Comparing methods with experiment: formation energy

### syngenite (K2Ca(SO4)2·H2O)
| source | value | notes |
|---|---|---|
| r2SCAN+rVV10 | -2.039 eV/atom | calculated |
| r2SCAN meta-GGA | -1.993 eV/atom | calculated |
| experiment | -3172 kJ/mol for K2Ca(SO4)2(H2O), or -2.055 eV/atom | formation enthalpy, syngenite, 298 K |
| experiment | -3177 kJ/mol for K2Ca(SO4)2(H2O), or -2.058 eV/atom | formation enthalpy, monoclinic |

### Pb3(AsO4)2 (P21/c)
| source | value | notes |
|---|---|---|
| HSE06 hybrid DFT | -1.312 eV/atom | calculated |
| r2SCAN+rVV10 | -1.497 eV/atom | calculated |
| r2SCAN meta-GGA | -1.453 eV/atom | calculated |
| experiment | -1780.2 kJ/mol, or -1.4193 eV/atom | formation enthalpy, 298 K |

### CdCl2-type MgCl2
| source | value | notes |
|---|---|---|
| PET-MAD-S 1.6+D3(BJ) (machine-learned potential) | -2.226 eV/atom | calculated |
| DFT-LDA | -2.209 eV/atom | calculated |
| r2SCAN+D3(BJ) | -2.221 eV/atom | calculated |
| r2SCAN meta-GGA | -2.164 eV/atom | calculated |
| rVV10 | -2.084 eV/atom | calculated |
| experiment | -641.3 kJ/mol, or -2.216 eV/atom | formation enthalpy, chlormagnesite, 298.15 K |

### Tc2O7 (Pbca)
| source | value | notes |
|---|---|---|
| r2SCAN meta-GGA | -1.381 eV/atom | calculated |
| r2SCAN+rVV10 | -1.387 eV/atom | calculated |
| experiment | -1126.5 kJ/mol, or -1.2973 eV/atom | formation enthalpy, 298.15 K |
| experiment | -266 kcal/mol, or -1.28 eV/atom | formation enthalpy, 298 K |
| experiment | -1114 kJ/mol, or -1.283 eV/atom | formation enthalpy |
| experiment | -1117 kJ/mol, or -1.286 eV/atom | formation enthalpy |

### α-AlPO4
| source | value | notes |
|---|---|---|
| DFT (PBE) | -2.624 eV/atom | calculated |
| experiment | -1734 kJ/mol, or -2.995 eV/atom | formation enthalpy, hexagonal, 298.15 K |
| experiment | -1733 kJ/mol, or -2.9936 eV/atom | formation enthalpy, hexagonal, 298 K |
| experiment | -1733.9 kJ/mol, or -2.9951 eV/atom | formation enthalpy, berlinite, single crystal, 298 K |

### 6H-SiC (P63mc)
| source | value | notes |
|---|---|---|
| DFT (PBEsol) | -0.273 eV/atom | calculated |
| DFT (PBE) | -0.272 eV/atom | calculated |
| revPBE | -0.234 eV/atom | calculated |
| r2SCAN meta-GGA | -0.3 eV/atom | calculated |
| DFT-LDA | -0.282 eV/atom | calculated |
| experiment | -65.2 kJ/mol, or -0.338 eV/atom | formation enthalpy, 6H, 298 K |

### Li2C2O4 (P21/c)
| source | value | notes |
|---|---|---|
| HSE06+D3 | -1.687 eV/atom | calculated |
| DFT-LDA | -1.928 eV/atom | calculated |
| HSE06 hybrid DFT | -1.65 eV/atom | calculated |
| r2SCAN meta-GGA | -1.715 eV/atom | calculated |
| DFT (PBEsol) | -1.673 eV/atom | calculated |
| experiment | -1375 kJ/mol, or -1.782 eV/atom | formation enthalpy, powder, 298.15 K, solution calorimetry |

### NbO (Pm-3m)
| source | value | notes |
|---|---|---|
| DFT (PBEsol) | -2.124 eV/atom | calculated |
| r2SCAN+rVV10 | -2.264 eV/atom | calculated |
| SevenNet-0 (machine-learned potential) | -1.974 eV/atom | calculated |
| r2SCAN meta-GGA | -2.218 eV/atom | calculated |
| DFT-LDA | -2.446 eV/atom | calculated |
| experiment | -406 kJ/mol, or -2.1 eV/atom | formation enthalpy, 298 K |
| experiment | -412 kJ/mol, or -2.14 eV/atom | formation enthalpy, 298 K |
| experiment | -405.8 kJ/mol, or -2.103 eV/atom | formation enthalpy, 298 K |
| experiment | -419.7 kJ/mol, or -2.175 eV/atom | formation enthalpy, 298 K, Kubaschewski thermochemical tables |

### PrOCl (P4/nmm)
| source | value | notes |
|---|---|---|
| SevenNet-0 (machine-learned potential) | -3.084 eV/atom | calculated |
| DFT-LDA | -3.288 eV/atom | calculated |
| experiment | -242 kcal/mol, or -3.5 eV/atom | formation enthalpy, 298 K |

### α-MoCl4
| source | value | notes |
|---|---|---|
| r2SCAN+U+rVV10 | -1.027 eV/atom | calculated |
| experiment | -504.2 kJ/mol, or -1.045 eV/atom | formation enthalpy, monoclinic, 298 K |

### delta-TiH2 (Fm-3m)
| source | value | notes |
|---|---|---|
| DFT (PBE) | -0.492 eV/atom | calculated |
| DFT-LDA | -0.696 eV/atom | calculated |
| DFT (PBEsol) | -0.593 eV/atom | calculated |
| HSE06+D3 | -0.588 eV/atom | calculated |
| r2SCAN meta-GGA | -0.541 eV/atom | calculated |
| experiment | -144 kJ/mol, or -0.497 eV/atom | formation enthalpy, cubic, 298 K |
| experiment | -130.3 kJ/mol, or -0.4502 eV/atom | formation enthalpy, reaction calorimetry with H2 gas at 323 K |

### MoI2 (Cmce)
| source | value | notes |
|---|---|---|
| r2SCAN+U+rVV10, corrected for spin-orbit coupling | -0.115 eV/atom | calculated |
| r2SCAN+D3 | -0.423 eV/atom | calculated |
| r2SCAN meta-GGA | -0.473 eV/atom | calculated |
| DFT-LDA | -0.388 eV/atom | calculated |
| rVV10 | -0.297 eV/atom | calculated |
| experiment | -105 kJ/mol, or -0.363 eV/atom | formation enthalpy |

### gamma2-AuZn3
| source | value | notes |
|---|---|---|
| r2SCAN meta-GGA | -0.18 eV/atom | calculated |
| experiment | -93.8 kJ/mol, or -0.243 eV/atom | formation enthalpy, 298 K |

### YOCl (P4/nmm)
| source | value | notes |
|---|---|---|
| DFT-LDA | -3.479 eV/atom | calculated |
| MACE-MPA-0 (machine-learned potential) | -3.204 eV/atom | calculated |
| HSE06+D3 | -3.409 eV/atom | calculated |
| SevenNet-0 (machine-learned potential) | -3.114 eV/atom | calculated |
| experiment | -1005 kJ/mol, or -3.472 eV/atom | formation enthalpy, powder, 298 K, solution calorimetry in 4 N HCl |
| experiment | -1020 kJ/mol, or -3.53 eV/atom | formation enthalpy, powder, 298 K, oxide melt drop solution calorimetry |

### alpha-CaB4O7
| source | value | notes |
|---|---|---|
| PBE0 | -2.724 eV/atom | calculated |
| DFT-LDA | -2.94 eV/atom | calculated |
| DFT (PBEsol) | -2.687 eV/atom | calculated |
| HSEsol | -2.797 eV/atom | calculated |
| r2SCAN meta-GGA | -2.802 eV/atom | calculated |
| experiment | -798.8 kcal/mol, or -2.887 eV/atom | formation enthalpy, single crystal, 298 K |

### Na2S2O5 (P21/c)
| source | value | notes |
|---|---|---|
| r2SCAN meta-GGA | -1.636 eV/atom | calculated |
| experiment | -1460.7 kJ/mol, or -1.6821 eV/atom | formation enthalpy, 298 K |
| experiment | -347.4 kcal/mol, or -1.674 eV/atom | formation enthalpy |